According to HSE06 hybrid DFT, potassium strontium cadmium telluride (K2SrCd2Te4) (space group C2/m) has a volume of 37.1 Å³/atom.

At the r2SCAN meta-GGA level, Nb4InC2P (space group P-6m2) shows a volume of 14.8 Å³/atom.

At the r2SCAN meta-GGA level, dilithium oxide (space group Pnma) shows an electronic permittivity of 2.87, an ionic permittivity of 10.2, a refractive index of 1.69, a birefringence of 0.012, a reflectance below the gap of 0.066 and an electronic polarisability of 2.08 Å³ per formula unit. Measurements on Li2O (Fm-3m) find an electronic permittivity of 2.68 (infrared reflectivity). Measurements on Li2O (antifluorite (C1), Fm-3m) find a refractive index of 1.644 (at 589 nm).

At the r2SCAN meta-GGA level, the Sc-Cu-Ga compound Sc8Cu2Ga (space group C2/m) shows an elastic constant (C46) of 1.0 GPa.